{"formula": "β-cadmium diphosphide", "sg": "P4₃2₁2", "xc": "PBE+D3", "average volume per atom [Å³/atom]": 22.9, "experimental value": "volume = 23.04 Å³/atom (diffraction)"}
{"formula": "Ba2BiSbO6", "sg": "C2/m", "case": "1 + 1 superlattice", "xc": "SevenNet-0 (machine-learned potential)", "average volume per atom [Å³/atom]": 16.2, "experimental value": "Ba2BiSbO6 (C2/m): volume = 15.54 Å³/atom (diffraction)"}
{"formula": "BaLa3Pd", "sg": "Pm-3m", "xc": "DFT-LDA", "average volume per atom [Å³/atom]": 37.4}
{"formula": "Co3Zn2Ge", "sg": "C2/m", "xc": "r2SCAN meta-GGA", "average volume per atom [Å³/atom]": 11.6}
{"formula": "TaNi", "sg": "Pm3̄m", "xc": "PET-OMat-S (machine-learned potential)", "average volume per atom [Å³/atom]": 14.5}
{"formula": "BaSrCdTeO₆", "sg": "Cm", "xc": "SevenNet-0 (machine-learned potential)", "average volume per atom [Å³/atom]": 14.8}
{"formula": "Ta₄V₂FeRu", "sg": "P4/mmm", "case": "(1+1) SL", "xc": "PET-OMat-S (machine-learned potential)", "average volume per atom [Å³/atom]": 15.4}
{"formula": "CsTl₂LaI₆", "sg": "R3", "xc": "r2SCAN+rVV10", "average volume per atom [Å³/atom]": 49.7}
{"formula": "CsSnSbTe₃", "sg": "P3m1", "xc": "r2SCAN+rVV10", "average volume per atom [Å³/atom]": 36.6}
{"formula": "Cs₂HfCl₆ (cesium hafnium chloride)", "sg": "Fm3̄m", "xc": "DFT-LDA", "average volume per atom [Å³/atom]": 27.6}
{"formula": "C₃Si₇", "sg": "I4̄m2", "xc": "r2SCAN meta-GGA", "average volume per atom [Å³/atom]": 14.7}
{"formula": "V₃S₂Se₃Te", "sg": "Cm", "xc": "rVV10", "average volume per atom [Å³/atom]": 20.8}
{"formula": "Cu2STe", "sg": "I-42d", "xc": "PET-MAD-S 1.6 (machine-learned potential)", "average volume per atom [Å³/atom]": 20.8}
{"formula": "Sc₂SbTe", "sg": "Pmmn", "xc": "HSEsol", "average volume per atom [Å³/atom]": 25.0}
{"formula": "SiPN₃", "sg": "P2₁", "xc": "r2SCAN meta-GGA", "average volume per atom [Å³/atom]": 11.2}
{"formula": "La4Sb2N2Se", "sg": "C2/m", "xc": "r2SCAN+rVV10", "average volume per atom [Å³/atom]": 29.1}
{"formula": "Ni₂AgS₄", "sg": "P2/m", "xc": "PET-OMat-S (machine-learned potential)", "average volume per atom [Å³/atom]": 17.3}
{"formula": "HfTaAl", "sg": "Ima2", "xc": "r2SCAN meta-GGA", "average volume per atom [Å³/atom]": 18.5}
{"formula": "Pb₂Zn₃S₅", "sg": "R3m", "case": "under an applied pressure of 3 GPa", "xc": "GGA-PBEsol", "average volume per atom [Å³/atom]": 22.8}
{"formula": "BaBi₂Sb", "sg": "C2/m", "xc": "r2SCAN+rVV10", "average volume per atom [Å³/atom]": 34.9}
{"formula": "CuZn(SeO₃)₂", "sg": "P2₁/c", "xc": "r2SCAN meta-GGA", "average volume per atom [Å³/atom]": 11.7}
{"formula": "Sc₆AlSn", "sg": "P4/mmm", "xc": "BEEF-vdW", "average volume per atom [Å³/atom]": 22.2}
{"formula": "GaRh3", "sg": "I4/mmm", "xc": "r2SCAN+rVV10", "average volume per atom [Å³/atom]": 13.7}
{"formula": "Ti₃Sn₇O₂₀", "sg": "Cmmm", "xc": "r2SCAN meta-GGA", "average volume per atom [Å³/atom]": 11.6}
{"formula": "BeMg₃SeTeS₂", "sg": "Cm", "case": "[010] axis strained uniaxially by -0.8%", "xc": "GGA-PBEsol", "average volume per atom [Å³/atom]": 23.3}
{"formula": "Nb₂O₅ (niobium pentoxide)", "sg": "Pmma", "case": "biaxial ε∥ = +2%, (001) plane", "xc": "MACE-MPA-0 (machine-learned potential)", "average volume per atom [Å³/atom]": 13.5, "experimental value": "unstrained Nb2O5 (C2/c): volume = 11.91 Å³/atom (diffraction)"}
{"formula": "Ni4Zn3Sn", "sg": "I4/mmm", "xc": "r2SCAN meta-GGA", "average volume per atom [Å³/atom]": 12.5}
{"formula": "Zr4C2NO", "sg": "Imma", "xc": "r2SCAN meta-GGA", "average volume per atom [Å³/atom]": 12.6}
{"formula": "Ag₂CuAl₅", "sg": "Cmmm", "xc": "MACE-MPA-0 (machine-learned potential)", "average volume per atom [Å³/atom]": 15.9}
{"formula": "Ti₄Cr₂In₃C₃", "sg": "C2/c", "xc": "r2SCAN meta-GGA", "average volume per atom [Å³/atom]": 14.4}
{"formula": "Rb₂CuScCl₆", "sg": "Fm3̄m", "xc": "r2SCAN+U+rVV10", "average volume per atom [Å³/atom]": 24.8}
{"formula": "Sr₅As₄", "sg": "Cmce", "xc": "r2SCAN+rVV10", "average volume per atom [Å³/atom]": 29.6}